monoclinic SrAl₂O₄ by mBJ → theoretical smallest direct gap 6.654 eV; vs experiment: band gap = 6.5 eV
Si2GeC3 [Cm], +0.8% biaxial strain in the (100) plane by HSE → theoretical smallest direct gap 2.592 eV
SnO2 [I4/m] by DSH → theoretical smallest direct gap 5.646 eV; vs experiment: SnO2 (P42/mnm): band gap = 3.6 eV (n-type)
RbKO [P42/mmc] by HSE → theoretical smallest direct gap 2.850 eV
tetragonal AgPbOBr [P4/nmm] by GGA-PBEsol → theoretical smallest direct gap 0.217 eV
orthorhombic ordered Mg₀.₇₅Cd₀.₂₅O [Pmmm] by HSE → theoretical smallest direct gap 4.239 eV
LiCu3TiSe4 [P-43m] by rev-vdW-DF2 → theoretical smallest direct gap 1.637 eV
SnCd3Te4 [I-42m] by HISS+SOC → theoretical smallest direct gap 1.981 eV
monoclinic MgBePbSiAs₄ [C2] by mTASK → theoretical smallest direct gap 0.719 eV
monoclinic RbSnCl₂I [P2₁/m], (0 0 1) slab, 8.2 Å film by GGA-PBEsol → theoretical smallest direct gap 2.186 eV
rhombohedral KTlPb₂Cl₆ [R3] by HSE → theoretical smallest direct gap 3.951 eV
rhombohedral ordered BeMgSe₁.₅Te₀.₅ [R3m], -1% uniaxial strain along [1-100] by DD-RSH-CAM → theoretical smallest direct gap 2.562 eV
trigonal MgGa₂SnO₆ [P3̄m1] by LDA → theoretical smallest direct gap 0.665 eV
orthorhombic ordered Ga₀.₂In₀.₈N [Imm2] by M06-SX → theoretical smallest direct gap 0.977 eV; vs experiment: Ga0.2In0.8N (alloy, P63mc): band gap = 0.98 eV (film, 10 K, photoluminescence)
monoclinic K₂PbSn₂Se₄ [C2/m], (0 1 0) slab, 8.3 Å film by HSE → theoretical smallest direct gap 2.004 eV
cubic Mg₂FeH₆ [Fm3̄m], at 10 GPa by GGA-PBEsol → theoretical smallest direct gap 1.845 eV
MgCd4Te5 [R3m], +1.5% uniaxial strain along [1-100] by HSEsol+SOC → theoretical smallest direct gap 1.274 eV
tetragonal ordered Ga₀.₆Al₀.₄P₀.₄Sb₀.₆ [I4̄m2] by CAM-B3LYP (remark: doubtful: differences from other cells or methods may come from unequal k-meshes, smearings or other settings) → theoretical smallest direct gap 3.829 eV
orthorhombic ordered GeS₀.₅Se₀.₅ [Pmn2₁], +0.8% biaxial strain in the (010) plane by GW (G0W0 from PBE) → theoretical smallest direct gap 1.571 eV; vs experiment: unstrained GeS0.5Se0.5 (alloy, Pnma): smallest direct gap = 1.38 eV (polarised absorption and photoreflectance)
monoclinic TiZr₂S₂Se₄ [C2/m] by HSE06+D3(BJ) → theoretical smallest direct gap 0.967 eV
Pb2MgSn2S5 [R-3m] by HSE → theoretical smallest direct gap 0.609 eV
orthorhombic Ga₃BP₃As [Amm2], on the lattice of Ga3BP3Sb by HSE → theoretical smallest direct gap 1.552 eV
trigonal ZnS [P3m1], -2% biaxial strain in the (11-20) plane by HSEsol → theoretical smallest direct gap 3.278 eV; vs experiment: unstrained ZnS (sphalerite, F-43m): band gap = 3.7 eV (0 K)
rhombohedral Ba₂LaTaO₆ [R3̄], -0.75% uniaxial strain along [1-100] by RS-DDH → theoretical smallest direct gap 5.645 eV